Computed values

| compound | space group | lab value | theory | result |
|---|---|---|---|---|
| ordered SrIn0.5Al3.5 | P-4m2 | - | r²SCAN | energy above the hull (EAH) 24 meV/atom; energy of cohesion 3.38 eV/atom; DOS(E_F) 0.20 per eV per atom; Sommerfeld constant without mass enhancement 2.35 mJ/(mol K²); D_calc 3.45 g/cm³ |
| intermetallic SrCaCo | C2/m | - | r²SCAN+rVV10 | energy above the hull (EAH) 164 meV/atom; energy of cohesion 2.89 eV/atom; DOS(E_F) 0.55 per eV per atom; Sommerfeld constant without mass enhancement 3.93 mJ/(mol K²); D_calc 3.04 g/cm³ |
| LaZn7 | Immm | - | r²SCAN | energy above the hull (EAH) 46 meV/atom; energy of cohesion 2.05 eV/atom; DOS(E_F) 0.34 per eV per atom; Sommerfeld constant without mass enhancement 6.40 mJ/(mol K²); D_calc 7.06 g/cm³ |
| intermetallic LaAu2Al4 | Pnma | - | r²SCAN | energy above the hull (EAH) 53 meV/atom; energy of cohesion 4.23 eV/atom; DOS(E_F) 0.24 per eV per atom; Sommerfeld constant without mass enhancement 3.99 mJ/(mol K²); D_calc 7.98 g/cm³; formation enthalpy with spin-orbit coupling -0.667 eV/atom |
| intermetallic LaPtGa2Al | Imm2 | - | r²SCAN | energy above the hull (EAH) 20 meV/atom; energy of cohesion 4.72 eV/atom; DOS(E_F) 0.46 per eV per atom; Sommerfeld constant without mass enhancement 5.35 mJ/(mol K²); D_calc 8.29 g/cm³; formation enthalpy with spin-orbit coupling -0.941 eV/atom |
| YRu2 | P63/mmc | - | r²SCAN | energy above the hull (EAH) 0.0 meV/atom; energy of cohesion 5.89 eV/atom; DOS(E_F) 1.00 per eV per atom; Sommerfeld constant without mass enhancement 7.05 mJ/(mol K²); D_calc 9.14 g/cm³ |
| tantalum niobium aluminum boride (Ta2NbAlB8) | P6/mmm | - | r²SCAN | energy above the hull (EAH) 72 meV/atom; energy of cohesion 6.83 eV/atom; DOS(E_F) 0.24 per eV per atom; Sommerfeld constant without mass enhancement 6.8 mJ/(mol K²); D_calc 8.71 g/cm³; formation enthalpy with spin-orbit coupling -0.538 eV/atom |
| intermetallic Nb4VRh5 | P4/mmm | - | r²SCAN | energy above the hull (EAH) 6 meV/atom; energy of cohesion 6.21 eV/atom; DOS(E_F) 0.77 per eV per atom; Sommerfeld constant without mass enhancement 18.2 mJ/(mol K²); D_calc 10.23 g/cm³ |
| LaPtIn | P-62m | Sommerfeld coefficient = 7.35 mJ/(mol K²) (at a low temperature, from the heat capacity, on a polycrystal) | r²SCAN | energy above the hull (EAH) 0.0 meV/atom; energy of cohesion 5.11 eV/atom; DOS(E_F) 0.79 per eV per atom; Sommerfeld constant without mass enhancement 5.58 mJ/(mol K²); D_calc 10.35 g/cm³; formation enthalpy with spin-orbit coupling -1.089 eV/atom |
| intermetallic LaRh2Al2 | P4/nmm | - | r²SCAN | energy above the hull (EAH) 43 meV/atom; energy of cohesion 5.34 eV/atom; DOS(E_F) 0.46 per eV per atom; Sommerfeld constant without mass enhancement 5.35 mJ/(mol K²); D_calc 7.02 g/cm³ |
| intermetallic Ca5GaAl2 | I4/mcm | - | r²SCAN | energy above the hull (EAH) 46 meV/atom; energy of cohesion 2.82 eV/atom; DOS(E_F) 0.63 per eV per atom; Sommerfeld constant without mass enhancement 11.92 mJ/(mol K²); D_calc 2.21 g/cm³ |
| intermetallic Sr6AgIn3 | P2_1/m | - | r²SCAN | energy above the hull (EAH) 48 meV/atom; energy of cohesion 2.46 eV/atom; DOS(E_F) 0.37 per eV per atom; Sommerfeld constant without mass enhancement 8.6 mJ/(mol K²); D_calc 4.58 g/cm³ |
| SrCu4P2 | R-3m | - | r²SCAN | energy above the hull (EAH) 12 meV/atom; energy of cohesion 3.91 eV/atom; DOS(E_F) 0.23 per eV per atom; Sommerfeld constant without mass enhancement 3.78 mJ/(mol K²); D_calc 6.13 g/cm³ |
| palladium tin boride (Pd6SnB2) | C2/m | - | r²SCAN | energy above the hull (EAH) 71 meV/atom; energy of cohesion 4.76 eV/atom; DOS(E_F) 0.31 per eV per atom; Sommerfeld constant without mass enhancement 6.57 mJ/(mol K²); D_calc 9.92 g/cm³; formation enthalpy with spin-orbit coupling -0.285 eV/atom |
| intermetallic Mg4IrPt3 | P4/mmm | - | r²SCAN | energy above the hull (EAH) 26 meV/atom; energy of cohesion 4.63 eV/atom; DOS(E_F) 0.30 per eV per atom; Sommerfeld constant without mass enhancement 5.60 mJ/(mol K²); D_calc 11.94 g/cm³; formation enthalpy with spin-orbit coupling -0.721 eV/atom |
| manganese ruthenium nitride (Mn2RuN) | R3m | - | r²SCAN | energy above the hull (EAH) 101 meV/atom; energy of cohesion 4.68 eV/atom; DOS(E_F) 0.57 per eV per atom; Sommerfeld constant without mass enhancement 5.32 mJ/(mol K²); D_calc 8.34 g/cm³ |